Calculated properties

InGaSSe2 (space group Cc, monoclinic) by r²SCAN+D4 → directionally averaged hole effective mass (harmonic mean) 0.519 mₑ
Ta2Te3 (space group C2/m, monoclinic) by optB86b-vdW → formation energy -0.3 eV/atom
SnPb5Si2 (space group I-4, tetragonal) by HSE06 → near-Fermi-level density of states (DOS, window half-width ≈ 0.4 eV) 0.123 states/eV per atom
FeAs4 (space group C2/m, monoclinic) by PBEsol+DMFT → largest screened d-shell local moment in the paramagnetic phase 0.062 μB, largest instantaneous d-shell magnetic moment 1.508 μB
La4YSe5 (space group I4/m) by r2SCAN → formation energy -2.2 eV/atom
Ta3As (space group C2/c, monoclinic) by r2SCAN → crystal density 15 g/cm^3
ScAu2AgGa2 (space group P-3m1, trigonal) by MACE-MPA-0 (machine-learned potential) → lowest zone-centre optic mode frequency (negative when imaginary) 16.26 cm^-1
BaCu2Si (space group Pmmn, orthorhombic) by r²SCAN+rVV10 → near-Fermi-level density of states (DOS, window half-width ≈ 0.2 eV) 0.314 states/eV per atom
Ba4TiBi4 (space group P-43n) by r²SCAN+rVV10 → Ba 5p orbital occupancy per atom 6.0, centre of gravity of the occupied Ba 5p states with respect to the top of the valence band -13.46 eV, Ti 3d orbital occupancy per atom 2.8, centre of gravity of the occupied Ti 3d states with respect to the top of the valence band -1.14 eV, Bi 6s orbital occupancy per atom 1.8, centre of gravity of the occupied Bi 6s states with respect to the top of the valence band -9.66 eV
CaNiIn2(0 0 1) surface (space group Cmcm, orthorhombic), film thickness 3.8 Å by PBEsol → specific surface energy 1.2 J/m²
La4SnPSe2 (space group P2/m, monoclinic) by r²SCAN+rVV10 → bulk modulus B0 66 GPa
Ag2PS3 (space group P2_12_12_1, orthorhombic) by r2SCAN → elastic shear modulus 14.2 GPa, Young's modulus (Y) 37.6 GPa, Poisson's coefficient ν 0.32, crystal density 4.60 g/cm^3, B 33.7 GPa, universal anisotropy 0.45
CO2 (space group Pbcn), at 3 GPa by CHGNet 0.3.0+D3(BJ) (machine-learned potential) → average volume per atom 11 Å^3/atom [lab value: CO2 (Pa-3) at ambient pressure: volume 14.82 Å³/atom (150 K, diffraction)]
BaCu6As4 (space group I4/mmm, tetragonal) by r2SCAN → bare plasma frequency ωpl 4.32 eV, root mean square (RMS) electron velocity on the Fermi surface 5.47 ×10⁵ m/s, interconnect figure of merit ρλ 14.9 ×10⁻¹⁶ Ω m², minimum plasma frequency 2.58 eV, ωp,max 4.97 eV, product of bulk resistivity and mean free path (ρ0λ) along the optimal axis 11.4 ×10⁻¹⁶ Ω m²
Y7Rh2S2 (space group Imm2, orthorhombic) by r2SCAN → Fermi-level density of states 0.56 per eV per atom
MnFe3Co2Ni2 (space group Amm2, orthorhombic), 10 GPa by optPBE-vdW → near-Fermi-level density of states (DOS, window half-width ≈ 0.2 eV) 1.126 states/eV per atom, spin polarization near the Fermi level 13.66 %, maximum site-projected spin moment 2.189 μB
YAlO2S (space group P4mm) by vdW-DF3-opt2 → effective mass of electrons 0.47 mₑ
L10 NiPt (space group P4/mmm) by PBEsol → magnetic moment per atom 0.5 Bohr magnetons per atom [lab value: Ni0.5Pt0.5 (alloy, Fm-3m): saturation moment per atom 0.22 μB (average moment per atom)]
Ag2Ga12Te19 (space group P1, triclinic) by r²SCAN+rVV10 → average volume per atom 33 Å^3/atom
AgCdRhF6 (space group P42nm) by r²SCAN + spin-orbit coupling → spin-splitting energy ΔE (VB) 22 meV, conduction band spin-splitting energy 0.00 meV
V2AlC MAX phase (space group P6_3/mmc, hexagonal), ε = +4.5% along [1-100], all other strain components zero by PBEsol → lowest zone-centre optic mode frequency (negative when imaginary) 104.5 cm^-1
Hf2ZnIn (space group I4/mmm, tetragonal) by r2SCAN → ρλ product along the least favorable axis 20.1 ×10⁻¹⁶ Ω m²
LaMgCuP2 (space group P3m1) by r²SCAN + spin-orbit coupling (remark: The undoped crystal's own electrons and holes change the coefficient by 10 μV/K or more up to 10¹⁸ per cm³ at 600 K and up to 10¹⁹ at 900 K, and the second set's often at heavier doping and lower temperature too. Those values hang on the gap, and on giving electrons and holes the same relaxation time. r2SCAN usually makes a gap too narrow. HSE06 gives these bands a gap of 1.03 eV) → S (undoped, 600 K) -8 μV K⁻¹, S (undoped, 900 K) -15 μV K⁻¹
güggenite (Cu2MgO3) by r2SCAN → r.m.s. amplitude of vibration of oxygen parallel to the a axis at 298 K 0.068 Å, square root of the b-axis mean-square displacement of O at 298 K 0.076 Å, rms thermal displacement of O atoms parallel to c at 298 K 0.085 Å
Y6AuZn5 (space group Cmmm) by r2SCAN → CIELAB lightness L* 75, CIELAB a* 1, b* coordinate in CIELAB colour space 1, CIELAB chroma 1
CuFeRhO4 (space group P4_122, tetragonal) by r²SCAN+U → energy above the ground-state hull 43 meV per atom, crystal density 6.37 g/cm^3
antifluorite Rb2O by revPBE+D3 → computed minimum direct band gap 2.19 eV
Rb3Mn2SnCl9 (space group P-3m1, trigonal) by HSE06 → computed bandgap energy 3.7 eV
Sr3Ir4Ga2 (space group C2/m, monoclinic) by r2SCAN → C_abs/V of a small sphere in water (400–700 nm) 14 μm²/μm³, C_abs/V of a small sphere in water (700–1350 nm) 5.8 μm²/μm³
Hf2ZrN4 (space group Pnma, orthorhombic) by r2SCAN → computed bandgap energy 0.3 eV
Sc6MnGa2 (space group P-62m, hexagonal) by r2SCAN (remark: metallic, and in good metals electrons carry most of the heat) → ratio of bulk to shear moduli (K/G) 1.59, vl 5.63 km s⁻¹, transverse sound velocity 3.29 km s⁻¹, average sound velocity 3.65 km s⁻¹, Debye temperature (ΘD) 393 K, amorphous limit of the lattice thermal conductivity 0.89 W/(m·K)
Al5InAs6 (space group P-31m, trigonal), uniaxial [1-100] strain of -2% by PBEsol → lowest zone-centre optic mode frequency (negative when imaginary) 60.32 cm^-1